{"compound": "ordered Sc0.625Ga0.375N", "space_group": "P2/m", "method": "PET-OMat-S (machine-learned potential)", "average volume per atom [Å³ per atom]": 10.9}
{"compound": "TlNbOBr4", "space_group": "C2", "method": "r2SCAN+rVV10", "average volume per atom [Å³ per atom]": 27.0}
{"compound": "ordered Sn0.5Si0.5S2", "space_group": "I-4", "method": "DFT (r2SCAN)", "average volume per atom [Å³ per atom]": 25.5}
{"compound": "Mg2GeTe4", "space_group": "I-42m", "method": "DFT (PBEsol)", "average volume per atom [Å³ per atom]": 34.0}
{"compound": "C10H7N3", "space_group": "P-1", "system": "-1.2% biaxial strain in the (010) plane", "method": "r2SCAN+D3(BJ)", "average volume per atom [Å³ per atom]": 10.0, "expt.": "unstrained C10H7N3 (P-1): volume 10.36 Å³/atom (114 K, diffraction)"}
{"compound": "ordered Ta1.5Nb0.5V3Al", "space_group": "R3m", "method": "BEEF-vdW", "average volume per atom [Å³ per atom]": 15.3}
{"compound": "CuPSe", "space_group": "Pmn2_1", "method": "DFT (PBEsol)", "average volume per atom [Å³ per atom]": 17.0}
{"compound": "Cd2SbAt", "space_group": "I-42d", "method": "r2SCAN+rVV10", "average volume per atom [Å³ per atom]": 38.3}
{"compound": "As4S5", "space_group": "P21/m", "method": "r2SCAN+D3(BJ)", "average volume per atom [Å³ per atom]": 25.2, "expt.": "volume 25.16 Å³/atom (diffraction)"}
{"compound": "MgCu2HgSn2", "space_group": "P-4m2", "method": "DFT (r2SCAN)", "average volume per atom [Å³ per atom]": 20.3}
{"compound": "C16H13FO2S", "space_group": "P-1", "method": "r2SCAN+rVV10", "average volume per atom [Å³ per atom]": 9.6}
{"compound": "Ag2PbTeSe2", "space_group": "Cmc21", "method": "HSE06+D3", "average volume per atom [Å³ per atom]": 29.2}
{"compound": "NbVMn2", "space_group": "P4/mmm", "method": "DFT (r2SCAN)", "average volume per atom [Å³ per atom]": 14.4}
{"compound": "Bi2Se2Te", "space_group": "R3m", "system": "under biaxial strain of +2% in the (0001) plane", "method": "CHGNet 0.3.0+D3(BJ) (machine-learned potential)", "remark": "doubtful: it relaxed to a cell whose proportions differ from the given one's by over 8%", "average volume per atom [Å³ per atom]": 29.5, "expt.": "unstrained Bi2Se2Te (R-3m): volume 29.43 Å³/atom (diffraction)"}
{"compound": "La3FeAlS7", "space_group": "P6_3", "method": "DFT (r2SCAN)", "average volume per atom [Å³ per atom]": 22.8}
{"compound": "CaMnAl2O6", "space_group": "C2/m", "method": "r2SCAN+U+rVV10", "average volume per atom [Å³ per atom]": 11.3}